First-principles data

rhombohedral Ac₃CeCs₄S₈ [R3̄m, no. 166] by r²SCAN+rVV10 => saturation magnetisation μ_0M_s 0.022 T
monoclinic Zn₃O₉S₂ [P2₁/m, no. 11], N atom occupying an O lattice site, atomic position 2e: 0.13, 0.25, 0.01 by HSE06 => E(0/+) - E_VBM 0.56 eV, E_CBM - E(0/+) 5.06 eV, E(−/0) - E_VBM 1.79 eV, E_CBM - E(−/0) 3.83 eV
cubic S [Pm3̄m, no. 221], pressure: 1.5 GPa by rSCAN => DOS near EF (about ±0.2 eV) 0.435 states/eV per atom
RuZn15 [P-6m2] by r2SCAN => G-modulus 43.4 GPa, elastic modulus (E) 115 GPa, Poisson's coefficient ν 0.32, mass per unit volume 8.08 g/cm3, incompressibility K 108 GPa, universal anisotropy 0.01
cubic BiTaK₂O₆ [Fm3̄m, no. 225] by rev-vdW-DF2 => lowest ω_opt(Γ) (< 0 if imaginary) 53.52 cm⁻¹
La2Au4GaGe3 [P-4m2] by r2SCAN => product of resistivity and electron mean free path along the least favourable axis 24.5 ×10⁻¹⁶ Ω m²
monoclinic Cr₃TlS₅ [C2/m, no. 12] by r2SCAN => ∂Eg/∂p -4.8 meV/GPa, calculated band-gap deformation potential dE_g/d ln V 0.27 eV, calculated volume deformation potential of the minimum direct band gap 1.38 eV, normalized volume derivative of the magnetic moment, (V/M)(dM/dV) 0.28, incompressibility K 56.3 GPa
Cr (110) in contact with TiC (110) by r²SCAN+rVV10 => separation between the metal and substrate slabs 1.41 angstrom
CuTaS3 [Pnma], electrons by r²SCAN + SOC (remark: The undoped crystal's own electrons and holes change the coefficient by 10 μV/K or more up to 10¹⁹ per cm³ at 600 K and up to 10²⁰ at 900 K, and the second set's often at heavier doping and lower temperature too. Those values hang on the gap, and on giving electrons and holes the same relaxation time. r2SCAN usually makes a gap too narrow) => S at carrier concentration 1e+18 cm⁻³ and T = 300 K -618 μV K⁻¹, S at carrier concentration 1e+19 cm⁻³ and T = 300 K -420 μV K⁻¹, S at carrier concentration 1e+20 cm⁻³ and T = 300 K -228 μV K⁻¹, S at carrier concentration 1e+21 cm⁻³ and T = 300 K -61 μV K⁻¹
rhombohedral Ru₃MoY₂ [R3̄m, no. 166] by r2SCAN => CIE L* 83, CIELAB a* -1, b* coordinate in CIELAB colour space 0.00, metric chroma C*ab 1
KSr2NbO5 [Immm] by r²SCAN shifted to the HSE06 gap => long-wavelength refractive index 1.93, ε∞ 3.71, n(589 nm) 1.97, Δn (long-wavelength limit) 0.074, birefringence value (Δn) at λ = 589 nm 0.080, Abbe number 27
Zr2AlC MAX phase [P63/mmc], dilute Ca solute by LDA => solution enthalpy ΔH_sol of Ca at the solid solubility limit 0.71 eV, V(cell with one Ca solute) − V(pristine cell) 6.1 Å^3
monoclinic AgSeS [P2/m, no. 10] by r2SCAN => C44 10.3 GPa, C55 17.1 GPa, C66 7.6 GPa, C15 -16.0 GPa, C25 -2.0 GPa, C35 -4.7 GPa
cubic VMgCs₂F₆ [Fm3̄m, no. 225] by r²SCAN+U shifted to the HSE06 gap => direct absorption onset at α = 10 μm⁻¹ 9.51 eV, direct absorption coefficient at 589 nm 0.00 per μm, ideal solar cell efficiency for a 0.5 μm thick absorber with direct absorption only 0.0 %
orthorhombic Al₆Ru₅ [Immm, no. 71] by r2SCAN => reflectance at a wavelength of 450 nm 42 %, reflectance at a wavelength of 550 nm 54 %, reflectance at a wavelength of 633 nm 56 %, reflectance at a wavelength of 650 nm 56 %
orthorhombic Cs₂CO₃ [Pnma, no. 62], p-type transport by r²SCAN + SOC (remark: The holes are so heavy that they may hop rather than move in bands, which the calculation assumes) => S at carrier concentration 1e+18 cm⁻³ and T = 300 K 768 μV K⁻¹, S at carrier concentration 1e+19 cm⁻³ and T = 300 K 570 μV K⁻¹, S at carrier concentration 1e+20 cm⁻³ and T = 300 K 372 μV K⁻¹, S at carrier concentration 1e+21 cm⁻³ and T = 300 K 174 μV K⁻¹
tetragonal CrSrO₄ [I4₁/amd, no. 141] by r²SCAN shifted to the HSE06 gap => long-wavelength refractive index 1.97, ε∞ 3.89, n(589 nm) 2.04, Δn (long-wavelength limit) 0.103, birefringence value (Δn) at λ = 589 nm 0.113, Abbe number 18 [experiment: CrSrO4 (P21/c): refractive index = 2.01]
monoclinic SrBaGeSe₄ [Pm, no. 6] by LDA => atomic volume 27.9 Å^3/atom
trigonal BeNi₂Si₂ [P3̄m1, no. 164] by r2SCAN => ⟨ε2^inter⟩ (800–2500 nm) 14
monoclinic La₂C₃N₆ [C2/m, no. 12] by HSE06 => calculated min. direct gap 3.83 eV, calculated band-gap energy (incl. SOC) 3.80 eV
kyawthuite (BiSbO₄), 300 K by r2SCAN => frequency ω at which the normalized cumulative κL reaches 50% 49 cm⁻¹, frequency ω at which the normalized cumulative κL reaches 90% 310 cm⁻¹
triclinic InSeH [P1, no. 1] by MACE-MPA-0+D3(BJ) (machine-learned potential) (remark: doubtful) => lowest ω_opt(Γ) (< 0 if imaginary) 39.58 cm⁻¹
beta-cristobalite-type GeO2 [I-42d], +3% biaxial strain in the (001) plane by r2SCAN => lowest ω_opt(Γ) (< 0 if imaginary) 148.0 cm⁻¹, isotropic average of the lattice thermal conductivity tensor at room temperature 10.81 W/m·K, lattice contribution to the thermal conductivity normal to the c axis at room temperature 12.73 W/m·K [experiment: GeO2 (P42/mnm): thermal conductivity = 52.9 W/(m K) (film, 1100 nm, along c, 300 K, time-domain thermoreflectance)]
NaIn2I3 [Immm], -4.5% biaxial strain in the (010) plane, other dimensions held by MACE-MPA-0 (machine-learned potential) => E_strain 25.60 meV/atom, mean in-plane stress (negative in compression) -2.539 GPa